{"formula": "Li2VWO6", "sg": "P1", "xc": "r2SCAN+U", "calculated Eg (direct) [eV]": 1.41, "calculated Eg^SOC [eV]": 1.28}
{"formula": "DyTm2N3", "sg": "P-3m1", "xc": "HSE06", "remark": "4f levels left out", "calculated Eg (direct) [eV]": 1.45}
{"formula": "HoVO4", "sg": "I4_1/amd, #141", "measured": "band gap 3.79 eV (optical absorption)", "xc": "HSE06", "remark": "4f levels left out", "calculated Eg (direct) [eV]": 4.48, "calculated Eg^SOC [eV]": 4.48}
{"formula": "KTlPb2Br6", "sg": "R3, #146", "xc": "HSE06", "calculated Eg (direct) [eV]": 3.28, "calculated Eg^SOC [eV]": 2.12, "calculated lowest direct bandgap including spin-orbit interaction [eV]": 2.13}